Computed values

PBEsol predicts that HgZn$_{5}$S$_{5}$Se (P3m1, trigonal) has a volume per atom of 21 Å3/atom.
HSE06 gives Nd3MoO7 (P212121) a volume per atom of 14 Å3/atom.
r2SCAN+rVV10 predicts that Cs$_{3}$YNp$_{2}$Se$_{6}$ (C2/m, monoclinic) has a volume per atom of 33 Å3/atom.
r2SCAN+U predicts that UZr2F11 (Ibam) has a volume per atom of 16 Å3/atom.
HSE06 predicts that WAlGe (I4mm, tetragonal) has a volume per atom of 15 Å3/atom.
MACE-MPA-0 (machine-learned potential) predicts that Zr2Ti2IrCu (P4/mmm) (1 + 1 superlattice) has a volume per atom of 17 Å3/atom.
r2SCAN predicts that NdRh2B2C (I4/mmm, no. 139) has a volume per atom of 13 Å3/atom.
r2SCAN predicts that TiPd$_{4}$ (I4/m, tetragonal) has a volume per atom of 15 Å3/atom.
r2SCAN gives LiErS$_{2}$ (R-3m, rhombohedral) a volume per atom of 20 Å3/atom.
r2SCAN gives K$_{2}$UO$_{4}$ (I4/mmm, tetragonal) a volume per atom of 18 Å3/atom. In the lab, it shows a volume of 17.62 Å³/atom (diffraction).
r2SCAN+rVV10 gives NiPS$_{3}$ (C2/m, monoclinic) a volume per atom of 19 Å3/atom.
r2SCAN predicts that Ce$_{3}$Pd$_{5}$Si (Imma, orthorhombic) has a volume per atom of 20 Å3/atom. Experiment gives Ce3Pd5Si (Imma) a volume of 20.23 Å³/atom (diffraction).